DFT results

Compound, Symmetry, Case, experimental value, Theory, Remark, Result
"ZnSe with 50% ZnTe, doped with 10^16 cm⁻³ Li, grown at 1000 °C with anion share 0.5", -, -, -, HSE (33% exact exchange) defect energies in mass action, -, log10 of the p-type carrier density in 1/cm³ 16.38; compensating charge density (log10 of the value in cm⁻³) 13.89
K₄SnSb₂F₁₄, P1̄, -, -, HSE, -, calculated VBM–CBM gap 5.73 eV
CuAu-ordered GaAlN₂, -, -0.5% biaxial strain in the (001) plane, -, r2SCAN+rVV10, -, V/N 10.8 Å³ per atom
beta1-Mg₃In, -, -, -, r²SCAN, -, unscreened plasma frequency ω_p from the r²SCAN functional 6.10 eV; Ziman resistivity ρ_e-ph at T = 77 K (r²SCAN) 1.81 μΩ·cm; r2SCAN phonon-limited TCR at 300 K 0.358 % per K; Drude momentum relaxation time at T = 300 K calculated with r²SCAN 12.6 fs; electrical resistivity anisotropy ratio (max/min) 1.03; smallest principal value of the phonon-limited resistivity tensor at 300 K 10.38 μΩ·cm
TiNbN₂, P6̄m2, "neutral Nb antisite on the Ti site (Nb_Ti), 36-atom cell, from the pure elements", -, MACE-MPA-0 (machine-learned potential), -, defect formation enthalpy ΔH_f 1.23 eV
Li₂Cu₅S₅, P3m1, -, -, r²SCAN, -, V/N 15.8 Å³ per atom
PbSn₂Br₆, R3̄, -, -, HSE, -, calculated direct gap E_g^dir 2.90 eV
Ca₂MnO₂(OH)₃, P1̄, -, -, r2SCAN+U+rVV10, -, calculated VBM–CBM gap 2.52 eV
Rb2Cu2SnTe4, Fmm2, -, -, HSE, -, calculated VBM–CBM gap 1.13 eV
MgZnO₂, Pmc2₁, -, "MgZnO2 (alloy, P63mc): band gap = 4.5 eV (film)", GW (G₀W₀@PBEsol), -, calculated smallest direct gap 3.827 eV
NbTi3N4, Cmmm, on the lattice of HfTi3N4, -, GGA-PBE, -, mean density of states in a window of roughly ±0.2 eV centred on E_F 0.439 states/eV per atom
InAl₂Sb₃, I4̄m2, -, -, GGA-PBEsol, -, electron band mass 0.05 m0
Sr₂MgO₂F₂, I4/mmm, -, -, DD-r2SCANH with spin-orbit coupling, -, calculated VBM–CBM gap 6.38 eV
Na₁₁Ni₄Te₃O₁₉, P1, -, -, r2SCAN+U, -, V/N 11.5 Å³ per atom
HfTiNi, Fmmm, -, -, r²SCAN, the magnetic order is undecided, magnetic moment 0.10 Bohr magnetons per atom
rock-salt HfC, Fm-3m, -, -, LDA, -, V/N 12.0 Å³ per atom
rock-salt TiC, Fm-3m, -, volume = 10.13 Å³/atom (diffraction), SCAN, -, V/N 10.1 Å³ per atom
HfO, P-62m, -, -, "PET-OMAD, quasi-harmonic to first order (on a structure that the potential relaxed and DFT didn't)", -, "α_L (directional avg., 300 K, ML potential) 7.4 10⁻⁶/K; average Grüneisen parameter at 300 K from a machine-learning potential 1.85; axial thermal expansivity along a at T = 300 K using a machine-learned force field -9.3 10⁻⁶/K; linear thermal expansion coefficient along the b axis at 300 K from a machine-learned potential -9.3 10⁻⁶/K; α_c (300 K, MLIP) 40.8 10⁻⁶/K"
AlNbC₂, P3m1, -, -, PET-OMat-S (machine-learned potential), doubtful, "C44 105.0 GPa; Voigt-Reuss-Hill Poisson ratio ν_VRH 0.303; aggregate compressional wave velocity V_P 8.095 km s⁻¹; speed of sound (shear waves, polycrystal) 4.301 km s⁻¹; Debye temperature from elastic wave velocities 616.5 K"
TiTaVC2, R3m, -, -, r²SCAN, -, calculated VBM–CBM gap 0.00 eV
RbO₃Br, R3m, -, -, GGA-PBEsol, -, calculated smallest direct gap 3.702 eV
Sr₂Pt₂Cd, Immm, -, -, r²SCAN, -, "phonon-limited resistivity at 300 K along the most conductive direction (r2SCAN) 12.50 μΩ·cm; resistivity ratio of the least conductive to the most conductive direction at the r2SCAN level 1.72; resistivity due to phonon scattering at 77 K, calculated with Ziman's formula 3.12 μΩ·cm; r2SCAN phonon-limited TCR at 300 K 0.343 % per K; Drude momentum relaxation time at T = 300 K calculated with r²SCAN 15.3 fs; unscreened plasma frequency ω_p from the r²SCAN functional 4.68 eV"
antifluorite dilithium selenide, -, -, -, HSE06+D3(BJ), -, calculated VBM–CBM gap 3.83 eV
NaPt₃AlGe, Imm2, -, -, "r2SCAN, for the best-conducting or the mean polarisation", -, lowest plasmon energy ħω_p (highest-conductivity or averaged polarization) 17.13 eV